Formula  Space group  Case  experimental value  Method  Remark  Result
As2 Eu1 In2  P6₃/mmc  -  saturation moment per atom 1.38 μB (single crystal, in a saturating field, 2 K, magnetization isotherm)  r2SCAN+rVV10  -  net magnetization 0.60 T; spin polarization at the Fermi level 85 %
Ag2 Si4 Sr3  C2/m  -  -  r²SCAN  -  incompressibility 59 GPa
ordered Ta₀.₇₅Nb₀.₂₅ (110) surface  Pm3̄n  -  -  r²SCAN  -  surface energy σ 2.47 J m-2
Pb3 Rb2 Te5  C2/m  -  -  GGA-PBEsol  -  V/N 39.0 Å^3/atom
Co4GaAl3  Pmmm  -  -  r²SCAN  -  imaginary part of the relative permittivity at 633 nm 20
In2 Sr3 Zn2  C2/m  -  -  r²SCAN  -  single-crystal elastic constant C46 0.7 GPa
amorphous La–Al–Sr–Si–O (22 at.% La, 9.4 at.% Al, 6.5 at.% Sr, 2.9 at.% Si and 59.3 at.% O)  -  -  -  r2SCAN+rVV10  a learned potential made the glass  density 5.229 g/cc; elastic modulus (E) 78.733 GPa; avg. CN of cations 5.931; average nearest-neighbor bond length 2.346 Å; ΔE_f -3.487 eV atom⁻¹
Ca1 Cd1  Pnma  -  -  PET-MAD-S 1.6 (machine-learned potential)  doubtful: it relaxed to a cell whose proportions differ from the given one's by over 8%  ΔH_f -0.32 eV atom⁻¹
C2 Mo1 Ta1 (202̄1) surface  P6₃/mmc  -  -  r²SCAN  -  surface energy σ 2.55 J m-2
Fe6 Ge6 Mn1  P6/mmm  -  -  r²SCAN  -  net magnetic moment μ 1.32 Bohr magnetons per atom
Ti2NbMo  Pmmm  -  -  r²SCAN  -  density 7.09 g/cc; signed distance to the hull of all other phases (positive above) 62 meV per atom; atomisation energy per atom 5.37 eV atom⁻¹; density of states at the Fermi level 1.31 per eV per atom
Br9 Nb2 Rb3 (0001) surface  P6₃/mmc  Rb-terminated, with 3 Br beneath, from the bulk band edges  -  r2SCAN+rVV10  -  VBM depth below vacuum 4.50 eV